CsRbGeTe₂Se (C2/m, no. 12); r²SCAN+rVV10; electric field gradient (EFG) V_zz at cesium nuclei 5.11 ×10²¹ V/m²; asymmetry parameter of the electric field gradient at Cs 0.52; size of the Cs NMR quadrupolar coupling C_Q 0.424 MHz; highest zero-field quadrupole resonance frequency of the Cs nuclei 0.088 MHz; electric field gradient (EFG) V_zz at rubidium nuclei 2.40 ×10²¹ V/m²; asymmetry parameter of the electric field gradient at Rb 0.48
Hf3Pt3Sb4 (I-43d); r2SCAN meta-GGA; energy above the convex hull 100 meV/atom; E_coh 5.42 eV atom⁻¹; volumetric mass density 12.85 g/cm3; formation energy E_f calculated with spin–orbit coupling (SOC) -0.781 eV atom⁻¹
a-Si₀.₉₄Ti₀.₀₆O₁.₂₆N₀.₄₉; HSE06 hybrid DFT (remark: a learned potential made the glass); calculated E_g including tail states 3.096 eV
Mn₂CuGa (F4̄3m, no. 216); r2SCAN meta-GGA; enthalpy of formation -0.16 eV atom⁻¹
AuSiAs (C2, no. 5), electron carriers; r²SCAN + SOC (remark: The undoped crystal's own electrons and holes change the coefficient by 10 μV/K or more up to 10¹⁸ per cm³ at 600 K and up to 10¹⁹ at 900 K, and the second set's often at heavier doping and lower temperature too. Those values hang on the gap, and on giving electrons and holes the same relaxation time. r2SCAN usually makes a gap too narrow. HSE06 gives these bands a gap of 0.78 eV); Seebeck coefficient (1e+18 cm⁻³ doping, 300 K) -515 μV K⁻¹; Seebeck coefficient (1e+19 cm⁻³ doping, 300 K) -324 μV K⁻¹; Seebeck coefficient (1e+20 cm⁻³ doping, 300 K) -158 μV K⁻¹; Seebeck coefficient (1e+21 cm⁻³ doping, 300 K) -45 μV K⁻¹
C₈H₁₀N₂ (P2₁/c, no. 14), at 2 GPa; r²SCAN+D3(BJ); atomic volume 7.7 Å3/atom [measured: C8H10N2 (P21/c) at ambient pressure: volume 9.35 Å³/atom (295 K, diffraction)]
La₂Th₂Pu (I4/mmm, no. 139); r²SCAN+rVV10; compression modulus 35 GPa
Cr₄Mn₂Al₃C₃ (C2/c, no. 15); r2SCAN meta-GGA; electric field gradient (EFG) V_zz at manganese nuclei 1.05 ×10²¹ V/m²; asymmetry parameter of the electric field gradient at Mn 0.69; size of the Mn NMR quadrupolar coupling C_Q 8.41 MHz; highest zero-field quadrupole resonance frequency of the Mn nuclei 2.34 MHz